Calculated properties

Compound & Space group & Functional & Formation energy per atom [eV atom⁻¹] & experimental value \\
\hline
B4 Ge1 Ti1 V2 & No. 187 & r2SCAN & -0.79 & - \\
Cl1 Ir1 O2 & No. 63 & r2SCAN & -0.59 & - \\
Cs1 Pb1 Pt3 & No. 63 & r2SCAN & -0.18 & - \\
wurtzite ZnO & P63mc & PBEsol & -1.49 & formation enthalpy -83.17 kcal/mol (wurtzite) \\
Be3 Li2 Sc1 Si3 & No. 187 & r2SCAN & -0.21 & - \\
Ba2 Bi5 K1 Mn2 & No. 63 & r2SCAN & -0.61 & - \\
Cr1 Mn1 Sb2 & No. 51 & PBE & 0.06 & - \\
L12 Pd$_3$Pb & - & PBEsol & -0.31 & formation enthalpy -118.4 kJ/mol, or -0.3068 eV/atom (high-temperature direct synthesis calorimetry) \\